First-principles data

- monoclinic K3Cr2P3S12 (P21/c, monoclinic): PBE+D3 (remark: it relaxed far from the starting structure) volume 25.0 Å³ per atom [experiment: volume 26.15 Å³/atom (diffraction)]
- monoclinic SrCaCu4O6 (strontium calcium copper oxide) (P21/m, monoclinic): r2SCAN meta-GGA volume 13.1 Å³ per atom
- rhombohedral KNa2SbBr6 (R3, rhombohedral): r2SCAN+rVV10 volume 32.3 Å³ per atom
- cubic Rb2NaCaF6 (rubidium sodium calcium fluoride) (Fm-3m, cubic): DFT (PBEsol) volume 17.4 Å³ per atom